Zr2PbSrS6 (Pmc21, orthorhombic) by PBEsol, quasi-harmonic to first order, at constant pressure → PBEsol specific heat at constant pressure at 300 K 237 J/(mol K)
AgSr2O2I2 (I4/mmm, tetragonal), element: O by a learned potential, harmonic, at constant volume, on a structure that the potential relaxed and DFT didn't → harmonic phonon heat capacity at 298 K calculated with a machine-learned potential 161.7 J/(mol K)
cubic TaKO3 by PBEsol, harmonic, at constant volume → constant-volume heat capacity at 298 K (PBEsol, harmonic approximation) 101.0 J/(mol K); vs lab value: heat capacity = 100 J/(mol K) (powder, 303.15 K, differential scanning calorimetry)
AlB2-type TiB2 (P6/mmm, hexagonal) by PET-OMAD-S (machine-learned potential) → lowest optical-branch frequency at the BZ center (negative for an imaginary mode) 503.1 1/cm, mean coefficient of linear thermal expansion at T = 300 K 5.743 ×10⁻⁶ K⁻¹, α⊥c(300 K) 2.142 ×10⁻⁶ K⁻¹, αc at 300 K 12.95 ×10⁻⁶ K⁻¹, mode-averaged Grüneisen parameter at T = 300 K 1.415, Cp at 300 K 44.46 J/(mol K); vs lab value: linear thermal expansion coefficient = 8.28 10⁻⁶/K, linear thermal expansion coefficient = 6.6 10⁻⁶/K (hexagonal, in the basal plane, 298 to 1273 K), linear thermal expansion coefficient = 9.3 10⁻⁶/K (along c, 300 to 1073 K, push-rod dilatometry), heat capacity = 42.9 J/(mol K) (polycrystal, 296 K, purity > 98%)
Ga4As3N (P-43m, cubic) by DFT-PBEsol → mean coefficient of linear thermal expansion at T = 300 K 6.461 ×10⁻⁶ K⁻¹, mode-averaged Grüneisen parameter at T = 300 K 0.842, Cp at 300 K 181.52 J/(mol K), entropy at 298.15 K 244.00 J/(mol K)
ordered In0.25Al0.75P (R3m, rhombohedral) by PET-OMAD-S (machine-learned potential) → lowest optical-branch frequency at the BZ center (negative for an imaginary mode) 52.54 1/cm, mean coefficient of linear thermal expansion at T = 300 K 3.421 ×10⁻⁶ K⁻¹, mode-averaged Grüneisen parameter at T = 300 K 0.487, Cp at 300 K 42.60 J/(mol K), entropy at 298.15 K 48.24 J/(mol K)